Compound; Space group; Functional; Bulk modulus K [GPa]; measured
La5GaTe8; No. 82; r2SCAN+rVV10; 50; -
HfRhPd4; Cmmm; r²SCAN; 194; -
CuAlO2; No. 12; PBEsol; 182; CuAlO2 (R-3m): bulk modulus = 200 GPa (high-pressure X-ray diffraction)
SnPbAs2; No. 160; LDA; 64; -